Crystal	Space group	System	Theory	Remark	Result	experiment
Ba2In2SnN4	P21/m, #11	-	r²SCAN	-	average volume per atom 21.9 Å³ per atom	-
W2C(101)/BaMg2Sb2(10-11) interface	-	-	r²SCAN+rVV10	-	minimum atom–atom distance between film and substrate 2.18 Å; dipole potential step across the interface 1.51 eV	-
Ca3AlP3	Pnma, #62	(101) surface plane, top layer Ca (out of CaP), then P (out of CaP) and Ca, from the bulk band edges	HSE06	-	VBM depth below vacuum 3.30 eV	-
In3BiTe	P21/m, #11	(10-1) surface plane, top layer In, then Te	r²SCAN+rVV10	-	surface relaxation Δz of the outer In atoms (relative to the slab center, outward positive) -2.18 Å	-
W3MoSe8	P-6m2, #187	temp. 300 K	r²SCAN+rVV10	-	median group speed of heat-carrying modes in the direction of poorest heat conduction 1.3 km s⁻¹; median τ of heat-carrying phonons along the direction of lowest κ 220 ps	-
NdGdBiSb3	C2/m, #12	-	PBE+U	-	ΔHf -0.72 eV atom⁻¹	-
Pd13Te3(100)/NaMgAs(001) interface	-	-	r²SCAN+rVV10	-	minimum atom–atom distance between film and substrate 2.44 Å; dipole potential step across the interface 2.59 eV	-
Mn23B2C4	Imm2, #44	-	r²SCAN	-	plasma frequency 0.95 eV; vF,rms 0.80 ×10⁵ m/s; resistivity–mean free path product (ρλ) 46.8 ×10⁻¹⁶ Ω m²; minimum plasma frequency 0.89 eV; Drude plasma energy (maximum over directions) 1.06 eV; resistivity scaling figure of merit ρλ for the best axis 39.8 ×10⁻¹⁶ Ω m²	-
orthorhombic NaTaO3	Pnma, #62	-	r²SCAN	-	average volume per atom 11.7 Å³ per atom	volume 11.74 Å³/atom (diffraction)
HfSSe	P3m1	at 1.5 GPa	PET-OMAD-S+D3(BJ) (machine-learned potential)	-	softest optical mode frequency at q = 0 (negative if unstable) 31.96 cm^-1	-
CaS2O6	-	scandium at the calcium position (ScCa) in a sheet, substitution level 1/4	HSE06	-	CBM depth below vacuum 1.94 eV	-
BaAl2Te4	I422	-	r²SCAN+rVV10	-	unsigned quadrupole coupling constant (QCC) of Al 1.24 MHz; highest nuclear quadrupole resonance frequency of aluminum 0.360 MHz; electric field gradient Vzz at Te -25.2 ×10²¹ V/m²; Te quadrupolar asymmetry parameter ηQ 0.40	-
MnZrI6	P-31c	-	r²SCAN+U+rVV10	-	first-neighbor distance r(Zr–I) 2.87 Å; first-neighbor distance r(Mn–I) 2.90 Å	-
VNi6Rh	Amm2, #38	-	r²SCAN + spin-orbit coupling	-	spin part of the magnetisation 0.30 T	-
MgTeO4	P21/c, #14	temp. 300 K	r²SCAN	-	a-axis lattice thermal conductivity of a single 100 nm grain 8.0 W m-1 K-1; intragrain lattice thermal conductivity along b for a grain size of 100 nm 11 W m-1 K-1; phonon thermal conductivity in the c direction inside one 100 nm grain 15 W m-1 K-1	-
NaNbSe2	P63/mmc, #194	conduction-band electrons	r²SCAN + spin-orbit coupling	The undoped crystal's own electrons and holes change the coefficient by 10 μV/K or more up to 10¹⁸ per cm³ at 600 K and up to 10¹⁹ at 900 K, and the second set's often at heavier doping and lower temperature too. Those values hang on the gap, and on giving electrons and holes the same relaxation time. r2SCAN usually makes a gap too narrow. HSE06 gives these bands a gap of 0.97 eV	Seebeck coefficient (1e+19 cm⁻³ doping, 900 K) -479 μV K⁻¹; Seebeck coefficient (1e+20 cm⁻³ doping, 900 K) -342 μV K⁻¹; Seebeck coefficient (1e+21 cm⁻³ doping, 900 K) -154 μV K⁻¹	-